Computed values

Ti2AgCuAl2 in P-6m2; PBEsol (remark: without LO-TO splitting); top zone-centre optical mode: 346 1/cm
ZrScP4 in P6/mmm; HSE06 (remark: without LO-TO splitting); top zone-centre optical mode: 249 1/cm
W2Mo3N5 in P-6m2; PBEsol (remark: without LO-TO splitting); top zone-centre optical mode: 497 1/cm
MgSn2O3 in Pnma; r²SCAN (remark: without LO-TO splitting); top zone-centre optical mode: 569 1/cm
CoNiSi4 in P4/mmm; r²SCAN (remark: without LO-TO splitting); top zone-centre optical mode: 437 1/cm
Ba3Zn7O10 in Cmc21; r²SCAN (remark: without LO-TO splitting); top zone-centre optical mode: 662 1/cm
NbRuRhAl in I-4m2, at the lattice parameters of NbRuNiAl; HSE06 (remark: without LO-TO splitting); top zone-centre optical mode: 362 1/cm
InAl6Sb7 in R3m; r²SCAN (remark: without LO-TO splitting); top zone-centre optical mode: 330 1/cm
AgSeF6 in Fm-3m, on the lattice of AgTeF6; PET-MAD-S 1.6 (machine-learned potential) (remark: without LO-TO splitting); top zone-centre optical mode: 466 1/cm
MnPt2 in Pnma; MACE-MPA-0 (machine-learned potential) (remark: without LO-TO splitting); top zone-centre optical mode: 213 1/cm
MgCd3SeTe3 in P3m1, +1.5% uniaxial strain along [11-20], other dimensions held; HSE06 (remark: without LO-TO splitting); top zone-centre optical mode: 258 1/cm
alpha-PbO2; r²SCAN (remark: without LO-TO splitting); top zone-centre optical mode: 623 1/cm [measured: PbO2 (P42/mnm): highest zone-centre phonon 653 cm⁻¹ (Raman)]